First-principles data

According to r2SCAN, Sn4Pd [No. 68] has a bulk modulus of 64 GPa. In experiments on Sn4Pd (Ccce), the bulk modulus is 89 GPa (powder).
According to r2SCAN, Heusler MnRu2Si [No. 225] has a bulk modulus of 258 GPa.
According to PET-OMat-S (machine-learned potential), AlGa2Hf [No. 139] has a bulk modulus of 95 GPa.
According to Stillinger-Weber (force field), HgCd3S2Te2 [No. 160] has a bulk modulus of 48 GPa.
According to PET-OMat-S (machine-learned potential), AuIr5 [No. 123] has a bulk modulus of 274 GPa.
At the HSE06 level, Ga3Zn4CuY2 [No. 115] shows a bulk modulus of 82 GPa.
At the PBEsol level, Zr4HfC4N [No. 139] shows a bulk modulus of 246 GPa.
At the r2SCAN+rVV10 level, C13H14BN3O [No. 1] shows a bulk modulus of 11 GPa.
At the r2SCAN+rVV10 level, La4Y3ScTe8 [R-3m] shows a bulk modulus of 64 GPa.
According to r2SCAN, RuIr5 [Cmmm] has a bulk modulus of 374 GPa.
At the r2SCAN+rVV10 level, YVO4 [I41/amd] shows a bulk modulus of 144 GPa. In the lab, it shows a bulk modulus of 130 GPa (powder, high-pressure X-ray diffraction in nitrogen).
According to r2SCAN, Hg2Ge2AsP3 [No. 5] has a bulk modulus of 71 GPa.
According to PET-OMat-S (machine-learned potential), Mg3ZnAl2P2N8 [P1] has a bulk modulus of 163 GPa.
At the r2SCAN level, Th2Co2Tl [P4/mbm] shows a bulk modulus of 105 GPa.
According to r2SCAN, Ga2Ca3 [No. 71] has a bulk modulus of 35 GPa.
According to r2SCAN, Al4ThC4 [No. 87] has a bulk modulus of 172 GPa.
According to PET-OMAD-S (machine-learned potential), Pt2AgZn [Pmmm] has a bulk modulus of 180 GPa.
According to MACE-MPA-0 (machine-learned potential), CrTi4N5 [No. 139] (remark: not the ground state) has a bulk modulus of 242 GPa.
According to PET-OMat-S (machine-learned potential), Sc2MnRh3 [P-3m1] has a bulk modulus of 135 GPa.
At the MACE-MPA-0 (machine-learned potential) level, GaInMn2La6S14 [No. 143] (remark: not the ground state) shows a bulk modulus of 47 GPa.
According to r2SCAN, Pt5CoSb [No. 123] has a bulk modulus of 203 GPa.
At the r2SCAN level, FeScGe [No. 189] shows a bulk modulus of 111 GPa.
According to r2SCAN, Cs2NaFeC6N6 [No. 14] has a bulk modulus of 21 GPa.
According to r2SCAN, CuCo3Y4 [No. 25] has a bulk modulus of 68 GPa.